Calculated properties

BEEF-vdW gives C3Ca3S (Aem2, orthorhombic) a ΔH_f of -0.75 eV atom⁻¹.
HSE gives Ag2BaS4Sn (I222, orthorhombic) a calculated smallest valence-to-conduction band separation at the same k-point of 1.86 eV.
r2SCAN with spin-orbit coupling gives Na2Zn3As2Te (P63mc) a r2SCAN spin splitting at the valence band maximum of 0.000 meV, a r2SCAN Rashba coefficient α_R at the valence band maximum of 0.00 eV Å, a CBM spin splitting (r2SCAN) of 0.000 meV, an α_R (CBM, r2SCAN) of 0.00 eV Å and a valence-band-edge valley splitting calculated with r²SCAN of 0.000 meV.
optB88-vdW predicts that β-cobalt aluminide has a ΔH_f of -0.61 eV atom⁻¹. As measured, CoAl (Pm-3m) has a formation enthalpy of -110 kJ/mol, or -0.56 eV/atom (thermochemical measurement).